According to MS0, NbP2 [C2/m] (+3.6% uniaxial strain along [010], other dimensions held) has a calculated band gap of 0.00 eV. At the HSE06 hybrid DFT level, Cu2CdGeTeSe3 [Cm] shows a calculated band gap of 0.80 eV. According to HSE12s, CaInSeS [R3m] (on the lattice of CaYSeS) has a calculated band gap of 0.00 eV. According to HSE06 hybrid DFT, Ag$_2$MgSbSe$_4$ [I-4] has a calculated band gap of 0.00 eV. According to HSEsol, CoNiAs [F-43m] has a calculated band gap of 0.00 eV. According to HSE06, corrected for spin-orbit coupling, γ-CuI [F-43m] has a calculated band gap of 2.38 eV. Experiment gives CuI (F-43m) a band gap of 2.95 eV. At the HSE06 hybrid DFT level, Bi2Si2O7 [C2/m] (at 6 GPa) shows a calculated band gap of 3.74 eV. At the HSE06 hybrid DFT level, Li$_3$MnNbO$_6$ [C2] shows a calculated band gap of 3.77 eV. At the HSE06 hybrid DFT level, C$_{22}$H$_{30}$Cl$_4$N$_8$Pd [P-1] shows a calculated band gap of 3.66 eV. According to HSE06 hybrid DFT, BaGdAgFeO5 [P4mm] has a calculated band gap of 0.21 eV. At the HSE06 hybrid DFT level, B$_2$AlP$_2$As [I-4m2] shows a calculated band gap of 1.35 eV. According to HSE06 hybrid DFT, UAs$_2$O$_6$ [C2/m] has a calculated band gap of 3.08 eV. According to LC-ωPBE, ferroelectric LiNbO$_3$ (ε$_{biax}$ = -1% in the (0001) plane) has a calculated band gap of 10.51 eV. When unstrained LiNbO3 (R3c) is measured, the optical gap is 3.68 eV (direct, stoichiometric composition). At the GGA-PBEsol level, Hg$_3$MgSe$_2$Te$_2$ [R3m] shows a calculated band gap of 0.00 eV. According to HSE12s+SOC, Pb$_3$HgTe$_4$ [Cmmm] has a calculated band gap of 0.00 eV. According to PBE0, YAlO$_3$ [Pnma] has a calculated band gap of 8.20 eV.